DFT results

CeYP2 (space group R-3m); r²SCAN; hull distance 1 meV/atom; cohesive energy Ec 5.53 eV atom⁻¹; density of states at the Fermi level 0.78 per eV per atom; γ_band 7.32 mJ/(mol K²); density 4.96 g/cm^3
TbAu2In (space group Fm-3m); r²SCAN (remark: 4f levels left out); hull distance 0.0 meV/atom; density of states at the Fermi level 0.38 per eV per atom; γ_band 3.52 mJ/(mol K²); density 13.19 g/cm^3; DFT+SOC formation energy -0.793 eV atom⁻¹
Ga2MgPd2Zn2 (space group No. 166); r²SCAN; hull distance 39 meV/atom; cohesive energy Ec 3.09 eV atom⁻¹; density of states at the Fermi level 0.22 per eV per atom; γ_band 3.64 mJ/(mol K²); density 7.68 g/cm^3
La2Pt3AuAl4 (space group P-4m2); r²SCAN; hull distance 15 meV/atom; cohesive energy Ec 5.37 eV atom⁻¹; density of states at the Fermi level 0.67 per eV per atom; γ_band 15.8 mJ/(mol K²); density 9.76 g/cm^3; DFT+SOC formation energy -1.098 eV atom⁻¹
Cu4Ge2Sr (space group No. 65); r²SCAN; hull distance 64 meV/atom; cohesive energy Ec 3.81 eV atom⁻¹; density of states at the Fermi level 0.32 per eV per atom; γ_band 5.32 mJ/(mol K²); density 6.95 g/cm^3
Au6Ge2Sn (space group No. 12); r²SCAN; hull distance 78 meV/atom; cohesive energy Ec 3.46 eV atom⁻¹; density of states at the Fermi level 0.33 per eV per atom; γ_band 6.93 mJ/(mol K²); density 13.43 g/cm^3; DFT+SOC formation energy 0.051 eV atom⁻¹
Ni2Te3V (space group No. 11); r²SCAN+rVV10; hull distance 1 meV/atom; cohesive energy Ec 4.06 eV atom⁻¹; density of states at the Fermi level 0.41 per eV per atom; γ_band 5.82 mJ/(mol K²); density 6.95 g/cm^3; DFT+SOC formation energy -0.342 eV atom⁻¹
Ti2Ni9Cu (space group P4/mmm); r²SCAN; hull distance 29 meV/atom; cohesive energy Ec 4.88 eV atom⁻¹; density of states at the Fermi level 0.63 per eV per atom; γ_band 17.8 mJ/(mol K²); density 8.52 g/cm^3
platinum monosilicide (PtSi) (space group No. 140); r²SCAN; hull distance 88 meV/atom; cohesive energy Ec 5.78 eV atom⁻¹; density of states at the Fermi level 0.15 per eV per atom; γ_band 0.72 mJ/(mol K²); density 9.45 g/cm^3; DFT+SOC formation energy -0.572 eV atom⁻¹ [expt.: PtSi (MnP type, Pnma): density 12.394 g/cm³ (X-ray density); PtSi (Pnma): formation enthalpy -120 kJ/mol (298.15 K)]
Bi3SbSc4 (space group No. 13); r²SCAN+rVV10; hull distance 7 meV/atom; cohesive energy Ec 4.34 eV atom⁻¹; density of states at the Fermi level 0.15 per eV per atom; γ_band 2.88 mJ/(mol K²); density 7.31 g/cm^3; DFT+SOC formation energy -0.911 eV atom⁻¹
CuGa3Ir (space group No. 12); r²SCAN; hull distance 58 meV/atom; cohesive energy Ec 4.21 eV atom⁻¹; density of states at the Fermi level 0.24 per eV per atom; γ_band 2.85 mJ/(mol K²); density 10.01 g/cm^3; DFT+SOC formation energy -0.292 eV atom⁻¹
AuSb2 (space group Cmcm); r²SCAN+rVV10; hull distance 42 meV/atom; cohesive energy Ec 3.15 eV atom⁻¹; density of states at the Fermi level 0.42 per eV per atom; γ_band 3.00 mJ/(mol K²); density 9.90 g/cm^3; DFT+SOC formation energy -0.026 eV atom⁻¹ [expt.: AuSb2 (Pa-3): formation enthalpy -19.46 kJ/mol, or -0.06723 eV/atom (298 K); AuSb2 (aurostibite, Pa-3): density 9.91 g/cm³ (from X-ray cell)]
I2MoO (space group No. 12); r²SCAN+U+rVV10; hull distance 163 meV/atom; density of states at the Fermi level 0.12 per eV per atom; γ_band 1.16 mJ/(mol K²); density 5.63 g/cm^3; DFT+SOC formation energy -0.850 eV atom⁻¹
Al2MgMnRh4 (space group No. 123); r²SCAN; hull distance 0.0 meV/atom; cohesive energy Ec 5.11 eV atom⁻¹; density of states at the Fermi level 0.40 per eV per atom; γ_band 7.60 mJ/(mol K²); density 8.28 g/cm^3
Ag3Au12Pt (space group No. 123); r²SCAN; hull distance 9 meV/atom; cohesive energy Ec 3.50 eV atom⁻¹; density of states at the Fermi level 0.26 per eV per atom; γ_band 9.6 mJ/(mol K²); density 17.29 g/cm^3; DFT+SOC formation energy -0.035 eV atom⁻¹
Ba4SeSI2 (space group P2/m); r²SCAN+rVV10; hull distance 1 meV/atom; cohesive energy Ec 4.23 eV atom⁻¹; density of states at the Fermi level 0.48 per eV per atom; γ_band 9.04 mJ/(mol K²); density 5.05 g/cm^3; DFT+SOC formation energy -2.025 eV atom⁻¹
Ce3GeRb3S8 (space group No. 166); r²SCAN+rVV10; hull distance 114 meV/atom; cohesive energy Ec 4.66 eV atom⁻¹; density of states at the Fermi level 0.92 per eV per atom; γ_band 32.5 mJ/(mol K²); density 3.78 g/cm^3
CuRhSnZr (space group No. 216); r²SCAN; hull distance 58 meV/atom; cohesive energy Ec 5.14 eV atom⁻¹; density of states at the Fermi level 0.21 per eV per atom; γ_band 1.96 mJ/(mol K²); density 9.34 g/cm^3; DFT+SOC formation energy -0.568 eV atom⁻¹
Pt2Sn3Y3 (space group No. 189); r²SCAN; hull distance 67 meV/atom; cohesive energy Ec 5.22 eV atom⁻¹; density of states at the Fermi level 0.41 per eV per atom; γ_band 7.76 mJ/(mol K²); density 8.96 g/cm^3; DFT+SOC formation energy -1.017 eV atom⁻¹
GaLa4NZn (space group No. 63); r²SCAN; hull distance 53 meV/atom; cohesive energy Ec 4.27 eV atom⁻¹; density of states at the Fermi level 0.23 per eV per atom; γ_band 3.85 mJ/(mol K²); density 6.01 g/cm^3
CoLi5Ni4O10 (space group No. 12); r²SCAN+U; hull distance 24 meV/atom; density of states at the Fermi level 0.28 per eV per atom; γ_band 13.4 mJ/(mol K²); density 4.89 g/cm^3 [expt.: LiNi0.8Co0.2O2 (alloy, α-NaFeO2 type, R-3m): density 4.8 g/cm³ (dense PLD film grown above 400 °C)]
Al8C3N4 (space group No. 166); r²SCAN; hull distance 116 meV/atom; cohesive energy Ec 5.57 eV atom⁻¹; density of states at the Fermi level 0.09 per eV per atom; γ_band 3.3 mJ/(mol K²); density 3.10 g/cm^3 [expt.: density 3.05 g/cm³]
Sc2HfNi3 (space group Cmmm); r²SCAN; hull distance 21 meV/atom; cohesive energy Ec 5.19 eV atom⁻¹; density of states at the Fermi level 0.73 per eV per atom; γ_band 10.32 mJ/(mol K²); density 7.80 g/cm^3; DFT+SOC formation energy -0.460 eV atom⁻¹
Rb3Sc2PaS6 (space group C2/m); r²SCAN+rVV10; hull distance 29 meV/atom; cohesive energy Ec 4.93 eV atom⁻¹; density of states at the Fermi level 0.45 per eV per atom; γ_band 12.8 mJ/(mol K²); density 4.23 g/cm^3; DFT+SOC formation energy -1.908 eV atom⁻¹
N2PUZr (space group No. 156); r²SCAN; hull distance 16 meV/atom; cohesive energy Ec 6.42 eV atom⁻¹; density of states at the Fermi level 0.18 per eV per atom; γ_band 2.10 mJ/(mol K²); density 8.33 g/cm^3; DFT+SOC formation energy -1.631 eV atom⁻¹
GdIn2LaNi4 (space group No. 25); r²SCAN; hull distance 13 meV/atom; cohesive energy Ec 4.35 eV atom⁻¹; density of states at the Fermi level 0.48 per eV per atom; γ_band 9.12 mJ/(mol K²); density 8.49 g/cm^3
CuScZr2 (space group No. 99); r²SCAN; hull distance 49 meV/atom; cohesive energy Ec 4.91 eV atom⁻¹; density of states at the Fermi level 0.77 per eV per atom; γ_band 7.28 mJ/(mol K²); density 5.92 g/cm^3
ScPt2Sn (space group Cmcm); r²SCAN; hull distance 34 meV/atom; cohesive energy Ec 5.66 eV atom⁻¹; density of states at the Fermi level 0.31 per eV per atom; γ_band 2.92 mJ/(mol K²); density 12.37 g/cm^3; DFT+SOC formation energy -0.961 eV atom⁻¹
brownmillerite-type AlCa2MnO5; r²SCAN; hull distance 0.0 meV/atom; cohesive energy Ec 5.78 eV atom⁻¹; density of states at the Fermi level 0.07 per eV per atom; γ_band 1.53 mJ/(mol K²); density 3.75 g/cm^3
B6Lu2Re (space group No. 55); r²SCAN; hull distance 0.0 meV/atom; cohesive energy Ec 6.67 eV atom⁻¹; density of states at the Fermi level 0.19 per eV per atom; γ_band 3.96 mJ/(mol K²); density 10.79 g/cm^3; DFT+SOC formation energy -0.742 eV atom⁻¹
Ca2PtZn6 (space group P-3m1); r²SCAN; hull distance 39 meV/atom; cohesive energy Ec 2.50 eV atom⁻¹; density of states at the Fermi level 0.37 per eV per atom; γ_band 7.92 mJ/(mol K²); density 6.89 g/cm^3; DFT+SOC formation energy -0.419 eV atom⁻¹
PdPtB (space group Pmn21); r²SCAN; hull distance 11 meV/atom; cohesive energy Ec 5.63 eV atom⁻¹; density of states at the Fermi level 0.26 per eV per atom; γ_band 1.83 mJ/(mol K²); density 13.37 g/cm^3; DFT+SOC formation energy -0.280 eV atom⁻¹